Simulation summary

Within r2SCAN+rVV10 with HSE06 band edges, Tl on S's site in LiTlS in P4/nmm (in the growth that favours it most) (remark: further charges may be stable) is found to have a formation energy with Fermi level at valence band top (charge -3) of 7.56 eV. RbAg2MnCl6 in P-1 was studied in r2SCAN+U+rVV10, where its energy above hull equals 62 meV/atom and its density equals 3.30 g/cm³. A V_Se center in InSe₃ in #1 (at (0.98, 0.73, 0.35), Wyckoff 1a) was studied in DD-RSH-CAM (remark: further charges may be stable), where its transition level above valence band (+2/+1) equals 0.10 eV, its transition level below conduction band (+2/+1) equals 1.49 eV, its transition level above valence band (+1/0) equals 0.40 eV and its transition level below conduction band (+1/0) equals 1.18 eV. hexagonal CaAl₂O₄ (300 K) was studied in r2SCAN, where its lattice thermal conductivity (a) equals 2.5 W/(m K), its lattice thermal conductivity (b) equals 2.5 W/(m K) and its lattice thermal conductivity (c) equals 2.6 W/(m K). Holes in CuAu-ordered Ga2SbAs in P-4m2 was studied in HSE06 with spin–orbit coupling, where its Seebeck coefficient at 300 K (doping 1e+18 per cm³) equals 336 μV/K, its Seebeck coefficient at 300 K (doping 1e+19 per cm³) equals 182 μV/K and its Seebeck coefficient at 300 K (doping 1e+20 per cm³) equals 76 μV/K. Within r2SCAN, NaAuP2 in C2/c is found to have a hole mass (at 8° from the normal to the bc plane) of 0.12 m_e, a hole mass (at 8° from c) of 1.3 m_e and a hole mass (along b) of 4.7 m_e. Within r2SCAN, BaYPt in #129 is found to have a resistivity times mean free path along worst axis of 18.6 ×10⁻¹⁶ Ω m² and a spin polarisation of current of 2 %. Ca₅Sn₃F in #140 was studied in r2SCAN, where its states at the Fermi level equals 0.58 per eV per atom. Ag in #229 (under 2 GPa) was studied in r2SCAN, where its volume equals 17.1 Å³ per atom. In experiments on Ag (Fm-3m) at ambient pressure, the volume is 16.87 Å³/atom (diffraction). FeCoSb6 in C2/m was studied in r2SCAN, where its formation energy equals -0.04 eV per atom. Ga4TeSe3 in P63mc was studied in r2SCAN+rVV10, where its energy above hull equals 25 meV/atom, its cohesive energy equals 3.43 eV/atom, its density equals 5.15 g/cm³ and its formation energy with spin-orbit coupling equals -0.584 eV/atom. The (001) surface of Ruddlesden-Popper Sr2TiO4 in I4/mmm (6.3 Å film) was studied in HSEsol, where its surface electron affinity equals 1.61 eV. Within HSE06 with spin–orbit coupling, holes in Cu2ZrTe3 in C2/m is found to have a Seebeck coefficient at 300 K (doping 1e+18 per cm³) of 312 μV/K, a Seebeck coefficient at 300 K (doping 1e+19 per cm³) of 184 μV/K and a Seebeck coefficient at 300 K (doping 1e+20 per cm³) of 57 μV/K. Sr₂Mg₃In in #166 was studied in r2SCAN, where its electrons per atom (filled shells, In 5s) equals 1.7, its band centre from the Fermi level (filled shells, In 5s) equals -5.31 eV, its electrons per atom (filled shells, In 5p) equals 3.5 and its band centre from the Fermi level (filled shells, In 5p) equals -1.76 eV. the K₂Cu₃(SeO₃)₄ (0 1 1̄) surface in #2 (top layer O, then Se) was studied in r2SCAN, where its moment within spheres of topmost atoms (Cu) equals 0.63 μB. Within r2SCAN, Ta3NbC in C2/m is found to have a magnetic moment of 0.00 μB per atom.